Simulation summary

formula & space group & system & method & result & expt. \\
\hline
HfNiSn (hafnium nickel tin) & P63mc, No. 186 & without spin polarization & r²SCAN & incompressibility 127 GPa & - \\
ZnSe (zinc selenide) & - & (110) face, 12.0 Å thick film & HSE06@PBE & computed min. direct gap 2.743 eV & bulk ZnSe (F-43m): band gap = 2.58 eV (298 K, direct) \\
zinc-blende cadmium selenide & F-43m, No. 216 & - & r²SCAN & magnetic moment per atom 0.00 μ_B/atom & - \\
intermetallic MoW3 & Fm-3m, No. 225 & +1% (001) biaxial strain & PBEsol & volume 15.8 Å^3/atom & - \\
gamma-TiCu & P4/nmm, No. 129 & +3% (001) biaxial strain & PBEsol & volume 14.2 Å^3/atom & unstrained TiCu (P4/nmm): volume = 14.22 Å³/atom (diffraction) \\
Ga2PN & P3m1, No. 156 & - & PBEsol & electronic density of states near the Fermi level (within about 0.2 eV) 0.086 states/eV per atom; VRH shear modulus G 56.83 GPa; Young's modulus (Voigt–Reuss–Hill average) 145.7 GPa; elastic stiffness coefficient c11 179.6 GPa; elastic stiffness coefficient c12 79.80 GPa; elastic stiffness coefficient c13 58.81 GPa & - \\
In6PAs5 & P1, No. 1 & - & r²SCAN & unit-cell edge length a 4.290 angstrom; unit cell dimension b 7.044 angstrom; length of lattice vector c 11.34 angstrom & - \\
Tl4WO5 (thallium tungsten oxide) & I4, No. 79 & - & a calculation of effective masses (r2SCAN on HSE06's structure, without spin-orbit coupling) & m_h* along the lightest direction 0.99 m_e; largest principal effective mass of holes 1.41 m_e; energy separation between the highest and second-highest valence bands at the VBM k-point 0.75 eV; minimum energy separation to the next conduction band for states near the CBM 0.36 eV; minimum splitting between the top two valence bands near the VBM 0.53 eV & - \\
baddeleyite-type NbON & P21/c & - & optB86b-vdW & formation energy from the elements -1.95 eV/atom & - \\
NbTaN2 (niobium tantalum nitride) & P-3m1, No. 164 & - & r²SCAN & electron-phonon resistivity at 300 K 21.7 micro-ohm cm & - \\
Rb2HgF4 (rubidium mercury fluoride) & I4/mmm, No. 139 & - & HSE06 & computed minimum vertical gap between the valence and conduction bands 5.23 eV & - \\
K2Ni2F9 (potassium nickel fluoride) & P-3m1, No. 164 & - & r2SCAN+U & magnetic moment per atom 0.08 μ_B/atom & - \\
K2Al2Sb2O7 & R-3m, No. 166 & - & r²SCAN & maximum phonon frequency ω_max at the Gamma point (no NAC) 1035 1/cm; frequency ω of the phonon with the highest infrared intensity 734 1/cm; fraction of the total IR intensity in the strongest line 59 %; I_IR of the most intense line 4176 km/mol per formula unit; volume-normalised total infrared band strength 30.42 km/mol per Å³ & - \\
YB3O6 (yttrium metaborate) & C2, No. 5 & - & PBEsol & computed band gap 5.08 eV & - \\
NaCaFe4P4 (sodium calcium iron phosphide) & P4/mmm, No. 123 & without spin polarization & r2SCAN+rVV10 & density ρ 4.93 g/cc; atomization energy per atom 4.29 eV/atom; density of states at the Fermi energy 0.51 per eV per atom & - \\
MnF2·2H2O & C2/m & - & r2SCAN+rVV10 & density ρ 2.72 g/cc; energy relative to the most stable decomposition products 3 meV atom⁻¹; atomization energy per atom 3.93 eV/atom & - \\